Calculated properties

SnSi3C2Ge2 (space group Cm), at 1.5 GPa
functional: r²SCAN
volume: 15.8 Å3/atom

Zr20Ge13 (space group P2/m)
functional: r²SCAN
volume: 19.7 Å3/atom

SnGa2MgN4 (space group I-42m)
functional: r²SCAN
volume: 12.6 Å3/atom

cesium vanadium trioxide (space group Pbcm)
functional: BEEF-vdW
volume: 21.5 Å3/atom
lab value: volume 19.11 Å³/atom (diffraction)

Ir2Ni (space group I4/mmm)
functional: SevenNet-l3i5 (machine-learned potential)
volume: 13.5 Å3/atom

Al2InAs3 (space group Cc)
functional: r²SCAN
volume: 24.6 Å3/atom

La6Co2Zn (space group Immm)
functional: r²SCAN
volume: 28.2 Å3/atom

Tm3PrS6 (space group P21/m)
functional: r²SCAN
volume: 23.0 Å3/atom